{"formula": "RbI (110)/InP (110)", "xc": "r2SCAN+rVV10", "interfacial work of separation [J/m2]": 0.322, "shortest distance across the interface [Å]": 2.98, "interface dipole Δ [eV]": -1.66}
{"formula": "Ba3Sc2F12", "sg": "No. 127", "xc": "r2SCAN meta-GGA", "average vibrational frequency of the barium atoms [1/cm]": 101, "average vibrational frequency of the scandium atoms [1/cm]": 306, "average vibrational frequency of the fluorine atoms [1/cm]": 271}
{"formula": "Ba2ZnF6 (0 0 1) surface", "sg": "No. 64", "case": "terminated by a half-occupied layer of F, with F beneath, from the bulk band edges", "xc": "r2SCAN meta-GGA", "E_vac − E_VBM [eV]": 7.3}
{"formula": "P63mc ZnO(11-20) on Pnna SnWO4(010)", "xc": "r2SCAN+rVV10", "interfacial work of separation [J/m2]": 0.867, "shortest distance across the interface [Å]": 2.15, "interface dipole Δ [eV]": 0.697}
{"formula": "HfMoSb4", "sg": "No. 8", "xc": "r2SCAN meta-GGA", "Sb 5p orbital occupancy per atom": 3.3, "mean energy of the filled antimony 5p states measured from the Fermi level [eV]": -3.36}
{"formula": "CHAgO2", "sg": "No. 56", "xc": "r2SCAN+rVV10", "Ag 4d orbital occupancy per atom": 9.9, "VBM-referenced center of mass of the occupied Ag 4d partial DOS [eV]": -2.13, "H 1s orbital occupancy per atom": 0.8, "VBM-referenced center of mass of the occupied H 1s partial DOS [eV]": -7.12, "C 2p orbital occupancy per atom": 2.0, "VBM-referenced center of mass of the occupied C 2p partial DOS [eV]": -7.45}
{"formula": "Mg12ZnIn3", "sg": "No. 123", "xc": "r2SCAN meta-GGA", "Zn 3d orbital occupancy per atom": 10, "mean energy of the filled zinc 3d states measured from the Fermi level [eV]": -7.38, "In 5s orbital occupancy per atom": 1.7, "mean energy of the filled indium 5s states measured from the Fermi level [eV]": -5.62, "In 5p orbital occupancy per atom": 3.6, "mean energy of the filled indium 5p states measured from the Fermi level [eV]": -2.50}
{"formula": "Nb4MoSi3", "sg": "No. 140", "xc": "r2SCAN meta-GGA", "unsigned quadrupole coupling constant (QCC) of Mo [MHz]": 2.45, "Mo NQR frequency ν_NQR (highest line) [MHz]": 0.735}
{"formula": "La3Ir2Si2", "sg": "No. 63", "xc": "r2SCAN meta-GGA", "remark": "metallic, and in good metals electrons carry most of the heat", "K/G": 2.47, "longitudinal sound velocity v_L [km s⁻¹]": 4.06, "shear wave velocity [km s⁻¹]": 2.08, "Debye velocity [km s⁻¹]": 2.33, "Debye temperature (Θ_D) [K]": 246, "κ_min [W/(m K)]": 0.58}
{"formula": "CdBiS2I", "sg": "No. 12", "xc": "PET-OMat-S (machine-learned potential)", "formation energy per atom [eV/atom]": -0.5}
{"formula": "KCd2Cl5", "sg": "No. 63", "xc": "r2SCAN+rVV10", "valence-band separation E_v1 − E_v2 [eV]": 0.29}
{"formula": "Ti2CrNiIr2Ga2", "sg": "P-4m2", "xc": "r2SCAN meta-GGA", "normalized volume derivative of the magnetic moment, (V/M)(dM/dV)": 1.89, "bulk modulus [GPa]": 197}
{"formula": "TiNi14Al", "sg": "P4/mmm", "xc": "r2SCAN meta-GGA", "m(Ti) [μB]": -0.22, "m(Al) [μB]": -0.03}
{"formula": "BaIr2Ga5", "sg": "No. 71", "xc": "r2SCAN meta-GGA", "calculated energy gap [eV]": 0.0}
{"formula": "Hf0.95Si0.05OxNy glass (N/(N+O) = 0.5)", "xc": "r2SCAN+rVV10", "remark": "a learned potential made the glass", "material density [g/cc]": 9.96}
{"formula": "Mo3Te4 (10-11) on top of Ta2O5 (111)", "xc": "r2SCAN+rVV10 with HSE06 band edges", "remark": "this method failed a lab check: a barrier's change between two metals on one substrate", "Schottky barrier height for electrons [eV]": 1.58, "Schottky barrier height for holes [eV]": 3.11}
{"formula": "TaNb", "sg": "Fd-3m", "xc": "r2SCAN meta-GGA", "remark": "metallic, and in good metals electrons carry most of the heat", "electronic heat conductivity λ_e at room temperature by the Wiedemann–Franz–Lorenz law [W/(m K)]": 44, "K/G": 3.83, "longitudinal sound velocity v_L [km s⁻¹]": 4.50, "shear wave velocity [km s⁻¹]": 1.98, "Debye velocity [km s⁻¹]": 2.24, "Debye temperature (Θ_D) [K]": 254, "κ_min [W/(m K)]": 0.68, "measured": "TaNb (alloy, Im-3m): Debye temperature = 260 K (calorimetric, low-temperature specific heat)"}
{"formula": "Mg2PtPd3", "sg": "No. 65", "xc": "r2SCAN meta-GGA", "longest Pd–X distance (X = first-shell neighbor) [Å]": 2.883}
{"formula": "Ca3SeC3", "sg": "No. 187", "xc": "HLE17", "hole effective mass m_h* harmonically averaged over directions [m_e]": 0.819}
{"formula": "Cu2ZrS3", "sg": "No. 11", "case": "2D sheet, 3 monolayers", "xc": "r2SCAN+D3(BJ)", "cleavage energy E_cl [J/m2]": 0.4}
{"formula": "B6Ge", "sg": "R-3m", "xc": "r2SCAN meta-GGA", "volume per atom [Å³ per atom]": 10}
{"formula": "Ge35Se36Te29 glass", "xc": "r2SCAN meta-GGA", "remark": "a learned potential made the glass", "total dielectric constant (electronic + ionic)": 16.279}
{"formula": "Co2Pt", "sg": "Pnma", "xc": "r2SCAN meta-GGA", "unit-cell parameter a [Å]": 5.190, "lattice constant b [Å]": 3.745, "length of lattice vector c [Å]": 7.741}
{"formula": "Sc4RhZn3", "sg": "P4/mmm", "xc": "r2SCAN meta-GGA", "volume per atom [Å³ per atom]": 18}